According to r²SCAN+rVV10, C13H8Br2ClNO (P-1) has a dNN(H–O) of 1.03 angstrom, a dNN(C–H) of 1.08 angstrom, a dNN(C–N) of 1.29 angstrom, a dNN(C–O) of 1.33 angstrom, a shortest C–C distance of 1.38 angstrom and a dNN(C–Cl) of 1.74 angstrom.

At the r²SCAN+rVV10 level, ordered Cs0.5Li0.5Cl (C2/c) (at T = 300 K) shows an intragranular κ_lat along the a axis (grain size 100 nm) of 0.47 W/m·K, a b-axis lattice thermal conductivity of a single 100 nm grain of 0.36 W/m·K and a single-grain lattice thermal conductivity κl (c axis, 100 nm grain) of 0.57 W/m·K.

According to PET-OMat-S (machine-learned potential), ordered CeSeBr0.5Cl0.5 (P-4m2) (under uniaxial strain of -1% in the [001] direction) has an energy difference ΔE with respect to the unstrained lattice of 0.748 meV per atom and a uniaxial stress (tension positive) of -0.914 GPa.

At the GGA-PBEsol level, Cd substituting for Al in AgAlSe2 (P42/m) (1 in 8) shows a calculated maximum gap around the Fermi energy of 1.973 eV and a calculated energy of the lowest unoccupied state relative to the highest occupied state of 0.000 eV. Experiment gives undoped AgAlSe2 (I-42d) a band gap of 2.55 eV.

According to r²SCAN, SrZnAl intermetallic (Pnma) has an absorption cross section per unit volume of a small sphere in water from 400 to 700 nm of 17 μm²/μm³ and an absorption cross section per unit volume of a small sphere in water from 700 to 1350 nm of 5.3 μm²/μm³.

According to r²SCAN+rVV10, Pa-3 RuTe2(100) deposited on P63/mmc MnTe(10-10) has an ideal work of separation of 0.89 J/m², a minimum distance across the interface d_min of 2.72 angstrom and an interface dipole of -0.42 eV.

According to PET-OMat-S (machine-learned potential), FeTi2Si2 (P4/mbm) (+1% biaxial strain in the (100) plane) has a mean atomic volume of 14.1 A^3/atom.

According to PBEsol+SOC, copper neptunium oxide (Cu4NpO5) (I4/m) has a net spin moment of 0.07 μB/atom.

At the GGA-PBEsol level, InPS3Se (P1) shows an incompressibility of 21 GPa.

At the HSE06 + SOC level, holes in Na2ZnSiO4 (Pc) (remark: The holes are so heavy that they may hop rather than move in bands, which the calculation assumes) shows a S (300 K, doping 1e+18 cm⁻³) of 745 uV/K, a S (300 K, doping 1e+19 cm⁻³) of 547 uV/K, a S (300 K, doping 1e+20 cm⁻³) of 350 uV/K and a S (300 K, doping 1e+21 cm⁻³) of 163 uV/K.

At the r²SCAN level, Pd2Ag2Zn (I4/mmm) shows an incompressibility of 134 GPa.

According to r²SCAN+rVV10, SrRhGe (P4/nmm) has a stiffness matrix element C11 of 125 GPa, a stiffness matrix element C12 of 44.5 GPa, a stiffness matrix element C13 of 20.6 GPa, a stiffness matrix element C33 of 23.6 GPa, a stiffness matrix element C44 of 24.3 GPa and a stiffness matrix element C66 of 67.4 GPa.

According to rev-vdW-DF2, BaCa2Bi3 intermetallic (P-62m) has a net spin moment of 0.00 μB/atom.

At the vdW-DF-cx level, lithium hexachloroniobate (LiNbCl6) (R-3) shows an elastic-constant Debye temperature TD of 262.0 K.

According to r²SCAN, La2Ir7Al12 intermetallic (P-6) has a Drude plasma energy ħΩ_p of 2.54 eV, an RMS Fermi velocity of 4.44 ×10⁵ m/s, a product of electrical resistivity ρ and carrier mean free path λ of 39.9 ×10⁻¹⁶ Ω m², a lowest Drude plasma frequency of 0.94 eV, a highest plasma frequency ωp in any direction of 4.20 eV and a ρ × λ (best axis) of 15.6 ×10⁻¹⁶ Ω m².

According to r²SCAN+U+rVV10, Mn(SO4)2 (C2/m) (at 300 K) has a median group velocity of heat-carrying phonons along the direction of lowest thermal conductivity of 1.2 km s⁻¹ and a median τph (heat carriers, lowest-κ direction) of 4.3 ps.

At the r²SCAN level, amorphous ZrO2 with a BaTi metal gate (remark: a learned potential made the glass) shows a work function of the separated electrode of 2.56 eV and a work of adhesion Wad for rigid separation of 3.55 J/m².

According to r²SCAN+rVV10 with HSE06 band edges, P42/mnm Bi2MgO6(100) covered by Ia-3 In2O3(100) has a valence band offset ΔEv (positive if lower in Bi2MgO6) of -0.01 eV and a conduction band offset ΔEc (positive if lower in Bi2MgO6) of 1.52 eV.

At the HSE level, the (100) surface of Ag2SiSe3 (Cmc21) (18.0 Å film) shows a surface electron affinity (EA) of 3.98 eV.

According to WC, Mn2B2Si (Cmmm) (-1.6% biaxial strain in the (001) plane) has an electronic density of states near the Fermi level (within about 0.2 eV) of 0.512 states/eV per atom.

At the r²SCAN level, protactinium ruthenium phosphide (PaRuP) (P-6m2) shows a ρλ along the worst axis of 31.6 ×10⁻¹⁶ Ω m².

At the r²SCAN+U+rVV10 level, (NH4)2CrF6 (P-3m1) shows a Vzz(N) of 0.37 ×10²¹ V/m², a η of the EFG at N of 0.00, a magnitude of e²qQ/h at the N site of 0.183 MHz, a maximum nitrogen nuclear quadrupole resonance (NQR) frequency of 0.137 MHz, a Vzz(Cr) of 11.1 ×10²¹ V/m² and a η of the EFG at Cr of 0.00.

At the rev-vdW-DF2 level, 1T-HfS2 (P-3m1) (+1.5% biaxial strain in the (0001) plane) shows a softest optical mode frequency at q = 0 (negative if unstable) of 144.1 cm-1, an orientation-averaged phonon thermal conductivity at room temperature of 10.54 W/m·K, a phonon thermal conductivity perpendicular to the c-axis at room temperature of 14.52 W/m·K, a lattice thermal conductivity parallel to c (300 K) of 2.588 W/m·K and an orientation-averaged phonon thermal conductivity at room temperature for isotopically pure material of 10.60 W/m·K.

According to r²SCAN, hexagonal yttrium indium oxide (P63cm) (at T = 600 K) has an ω at 50% κph accumulation of 59 cm-1 and an ω at 90% κph accumulation of 135 cm-1.